DFT results

* Ba2ZnGe (P2_1/m): r2SCAN shear elastic modulus 13.4 GPa, elastic modulus (E) 33.7 GPa, Poisson's ratio (μ) 0.26, ρ_calc 4.92 g/cm³, bulk modulus B 21.9 GPa, universal anisotropic index 1.0
* TaNbC2 (R-3m): r2SCAN shear elastic modulus 224 GPa, elastic modulus (E) 547 GPa, Poisson's ratio (μ) 0.22, ρ_calc 11.1 g/cm³, bulk modulus B 325 GPa, universal anisotropic index 0.24
* FeS2O6 (P-1): r2SCAN+U shear elastic modulus 19 GPa, elastic modulus (E) 49 GPa
* GeSe (R-3m): r2SCAN+rVV10 shear elastic modulus 22 GPa, elastic modulus (E) 54 GPa
* L21 Au2ZrIn: r2SCAN shear elastic modulus 26.1 GPa, elastic modulus (E) 73.8 GPa, Poisson's ratio (μ) 0.41, ρ_calc 12.8 g/cm³, bulk modulus B 139 GPa, universal anisotropic index 7.6
* Ta4NbW4 (I4/mmm): r2SCAN shear elastic modulus 68.0 GPa, elastic modulus (E) 187 GPa, Poisson's ratio (μ) 0.37, ρ_calc 16.9 g/cm³, bulk modulus B 245 GPa, universal anisotropic index 0.15
* DyCuAl (P-62m): r2SCAN shear elastic modulus 44.3 GPa, elastic modulus (E) 114 GPa, Poisson's ratio (μ) 0.29, ρ_calc 7.45 g/cm³, bulk modulus B 89.9 GPa, universal anisotropic index 0.88
* perovskite NaSbO3 (Pnma): r2SCAN shear elastic modulus 107 GPa, elastic modulus (E) 259 GPa, Poisson's ratio (μ) 0.21, ρ_calc 5.67 g/cm³, bulk modulus B 149 GPa, universal anisotropic index 0.20; vs expt.: NaSbO3 (brizziite, R-3): density = 4.82 g/cm³ (specific gravity)
* Mg5Te3Se2 (I-4m2): r2SCAN shear elastic modulus 15 GPa, elastic modulus (E) 40 GPa
* Li2CaBr4 (C2/m): r2SCAN shear elastic modulus 8 GPa, elastic modulus (E) 20 GPa
* fluorite-type LaH2 (Fm-3m): r2SCAN shear elastic modulus 36.9 GPa, elastic modulus (E) 93.0 GPa, Poisson's ratio (μ) 0.26, ρ_calc 5.15 g/cm³, bulk modulus B 64.1 GPa, universal anisotropic index 0.86; vs expt.: density = 5.14 g/cm³ (fcc), bulk modulus = 66.7 GPa (at room temperature, by high-pressure x-ray diffraction)
* Cs2Cd3Te4 (P4_2/mcm): r2SCAN+rVV10 shear elastic modulus 11 GPa, elastic modulus (E) 28 GPa
* Mn3TiO8 (R-3m): r2SCAN+U+rVV10 shear elastic modulus 54.3 GPa, elastic modulus (E) 133 GPa, Poisson's ratio (μ) 0.22, ρ_calc 4.42 g/cm³, bulk modulus B 44.9 GPa, universal anisotropic index 12
* CaYRh4 (F-43m): r2SCAN shear elastic modulus 61.8 GPa, elastic modulus (E) 163 GPa, Poisson's ratio (μ) 0.32, ρ_calc 8.52 g/cm³, bulk modulus B 153 GPa, universal anisotropic index 0.24
* Y2Pt4GaAl (P-3m1): r2SCAN shear elastic modulus 48.6 GPa, elastic modulus (E) 131 GPa, Poisson's ratio (μ) 0.34, ρ_calc 11.7 g/cm³, bulk modulus B 138 GPa, universal anisotropic index 0.20
* ZrCl (P-3m1): r2SCAN+rVV10 shear elastic modulus 22.8 GPa, elastic modulus (E) 59.0 GPa, Poisson's ratio (μ) 0.29, ρ_calc 4.75 g/cm³, bulk modulus B 40.9 GPa
* Ta2Se2S (P2_1/m): r2SCAN shear elastic modulus 47 GPa, elastic modulus (E) 118 GPa
* Ba3Bi(BO3)3 (R-3): r2SCAN shear elastic modulus 34.9 GPa, elastic modulus (E) 90.5 GPa, Poisson's ratio (μ) 0.30, ρ_calc 5.64 g/cm³, bulk modulus B 73.0 GPa, universal anisotropic index 0.48
* RhPtAl2 (I4/mmm): r2SCAN shear elastic modulus 95.4 GPa, elastic modulus (E) 249 GPa, Poisson's ratio (μ) 0.30, ρ_calc 10.6 g/cm³, bulk modulus B 211 GPa, universal anisotropic index 0.66
* Mo2P4O15 (P2_1): r2SCAN+U shear elastic modulus 36.7 GPa, elastic modulus (E) 84.5 GPa, Poisson's ratio (μ) 0.15, ρ_calc 3.19 g/cm³, bulk modulus B 38.2 GPa, universal anisotropic index 1.1
* Hf2Rh (Fd-3m): r2SCAN shear elastic modulus 51.1 GPa, elastic modulus (E) 138 GPa, Poisson's ratio (μ) 0.35, ρ_calc 13.1 g/cm³, bulk modulus B 153 GPa, universal anisotropic index 0.01
* CaTiAs (P4/nmm): r2SCAN shear elastic modulus 50.2 GPa, elastic modulus (E) 121 GPa, Poisson's ratio (μ) 0.20, ρ_calc 4.27 g/cm³, bulk modulus B 67.0 GPa, universal anisotropic index 0.35
* Sr3Pd2Ga9 (Immm): r2SCAN shear elastic modulus 40.8 GPa, elastic modulus (E) 98.5 GPa, ρ_calc 6.51 g/cm³
* RuSiP3O11 (R-3c): r2SCAN shear elastic modulus 37.9 GPa, elastic modulus (E) 93.8 GPa, Poisson's ratio (μ) 0.24, ρ_calc 3.40 g/cm³, bulk modulus B 57.3 GPa, universal anisotropic index 0.44